Simulation summary

## CsPbBr3 in Pnma
HSE06+D3 results
calculated least direct gap: 3.81 eV
density: 5.32 g/cm³
energy above competing phases: -8 meV/atom
observed: density 4.87 g/cm³ (orthorhombic, 300 K)

## CaPt3Si in I4mm, neutral Vac_Si, pure-element reservoirs, 25-atom supercell
r²SCAN results
formation energy: 3.69 eV

## ordered CdSe0.5Te0.5 in P3m1, +1.5% shear deformation between [0001] and [11-20]
HSE06 results
calculated smallest direct gap: 1.038 eV
energy relative to the unstrained cell: 0.289 meV/atom
shear stress: 0.192 GPa

## La3(TeO6)(BO3) in P63
r²SCAN results
remark: signs depend on the cell's orientation
piezoelectric strain coefficient (d14): -1.9 pC/N
piezoelectric strain coefficient (d15): 2.9 pC/N
piezoelectric strain coefficient (d31): -0.1 pC/N
piezoelectric strain coefficient (d33): -0.9 pC/N

## BaAu2SnTe4 in I222
r2SCAN+rVV10 results
shear modulus: 10.4 GPa
Young's modulus: 27.6 GPa
Poisson ratio: 0.33
density: 7.04 g/cm³
hydrostatic bulk modulus: 25.0 GPa
universal anisotropy index: 1.3

## SrCaCu4 in Immm
r²SCAN results
interband ε2 (3 eV): 8.0
interband ε2 (5 eV): 3.2

## C6H14F2MoN2O4 in C2/c
r2SCAN+rVV10 results
calculated least direct gap: 3.33 eV

## AgNb3O8 in Ibam, Co_Nb, 8j site at (0.24, 0.23, 0)
r2SCAN with HSE06 band edges results
remark: further charges may be stable
zero phonon line (electron capture at charge -1): 1.86 eV
relaxation energy (electron capture at charge -1): 0.69 eV
mean phonon energy (electron capture at charge -1): 49 meV
lower bound on the Huang Rhys factor (electron capture at charge -1): 13.9
classical barrier to nonradiative capture (electron capture at charge -1): 0.50 eV
emission peak if radiative (electron capture at charge -1): 1.17 eV

## Sr2RuZnN in P4/mmm
r²SCAN results
nearest neighbours (Ru–N): 1.90 Å
nearest neighbours (Sr–N): 2.69 Å
nearest neighbours (Sr–Zn): 3.29 Å

## Al in P6/mmm
MACE-MPA-0 (machine-learned potential) results
volume: 16.9 Å³/atom
observed: Al (Fm-3m): volume 16.60 Å³/atom (diffraction)

## NbW3 in Fm-3m
r²SCAN results
calculated band gap: 0.00 eV

## Ta2Nb3Mo2 in R-3m
PBEsol with spin–orbit coupling results
phonon energy below which half of the resistivity at 77 K lies: 17 meV

## SrTi(PO4)2 in C2/c, holes
HSE06 with spin–orbit coupling results
Seebeck coefficient at 300 K (doping 1e+18 per cm³): 751 μV/K
Seebeck coefficient at 300 K (doping 1e+19 per cm³): 553 μV/K
Seebeck coefficient at 300 K (doping 1e+20 per cm³): 356 μV/K
Seebeck coefficient at 300 K (doping 1e+21 per cm³): 167 μV/K

## CdGa4As4Se in R3m, Mg_Ga, Wyckoff position 3a at (0, 0, 0.2), chemical potentials most favourable to the defect
r2SCAN with HSE06 band edges results
formation energy with Fermi level in mid gap: 0.81 eV

## Li7Yb2CuN4 in Imm2
r²SCAN results
volume: 12.3 Å³/atom

## TaOF3 in Cmcm
r2SCAN and r2SCAN+rVV10 results
highest polar longitudinal frequency: 1060 cm-1

## Ta2Nb4CN5 in C2/m, (100) facet, 11.3 Å thick film
HSE06 results
work function: 3.64 eV

## MgAg4Bi in F-43m
r²SCAN results
elastic constant (C11): 101 GPa
elastic constant (C12): 66.8 GPa
elastic constant (C44): 25.5 GPa

## BaRhSiN in P4/nmm
r²SCAN results
formation energy: -1.11 eV/atom

## KAlSe2 in I4/mcm, -1.2% (001) biaxial strain
PBEsol+D3(BJ) results
volume: 23.2 Å³/atom

## TiNiGe in Pnma, (112) facet, non-spin-polarized
r²SCAN results
work function: 4.54 eV

## La2Ni4Ga5 in Fmmm
r²SCAN results
shear modulus: 50.5 GPa
Young's modulus: 131 GPa
Poisson ratio: 0.29
density: 7.58 g/cm³
hydrostatic bulk modulus: 105 GPa
universal anisotropy index: 0.33

## Ga4AlBAs6 in P3m1, on the lattice of Ga4AlBP6
r²SCAN results
elastic constant C33: 243.9 GPa
elastic constant C44: 45.56 GPa
Poisson's ratio (Hill average): 0.317
longitudinal speed of sound in a polycrystal: 5.989 km/s
transverse speed of sound in a polycrystal: 3.100 km/s
elastic Debye temperature: 388.0 K

## ottemannite Sn2S3 in Pnma, H_i, optimal growth conditions for forming the defect
r2SCAN+rVV10 with HSE06 band edges results
remark: further charges may be stable
formation energy with Fermi level at valence band top (charge +1): 0.45 eV
formation energy with Fermi level at valence band top (charge -1): 2.42 eV